DFT results

Ca₂Pd₃Zn₁₄ in R3̄m by DFT-r2SCAN => total magnetic moment per atom 0.0 μB per atom
Sr₂MnFeO₆ in P4/mmm by r²SCAN+U (remark: the magnetic order is undecided) => total magnetic moment per atom 0.0 μB per atom
LuN (lutetium(III) nitride) in Fm3̄m by DFT-r2SCAN => total magnetic moment per atom 0.0 μB per atom
LiBF₄ (lithium borofluoride) in I4̄ by DFT-r2SCAN => total magnetic moment per atom 0.0 μB per atom
AgMgAlCl₆ in P312 by r²SCAN+rVV10 => total magnetic moment per atom 0.0 μB per atom
NbNS in P2₁/m by r²SCAN+rVV10 => total magnetic moment per atom 0.0 μB per atom
ZnGaSbTe in P1 by r²SCAN+rVV10 => total magnetic moment per atom 0.0 μB per atom
BaIn₂Ge₂ in Pnma by DFT-r2SCAN => total magnetic moment per atom 0.0 μB per atom
filled skutterudite UFe₄P₁₂ by DFT-r2SCAN => total magnetic moment per atom 0.1 μB per atom [experimental value: net moment = 0.0765 μB/atom (by high-field magnetisation)]
TlCrF₃ in Pm3̄m by DFT-r2SCAN => total magnetic moment per atom 0.8 μB per atom
La₃Ir₇B₂ in R3̄m by DFT-r2SCAN => total magnetic moment per atom 0.0 μB per atom
ThSi2 in P6/mmm by r²SCAN+rVV10 => total magnetic moment per atom 0.0 μB per atom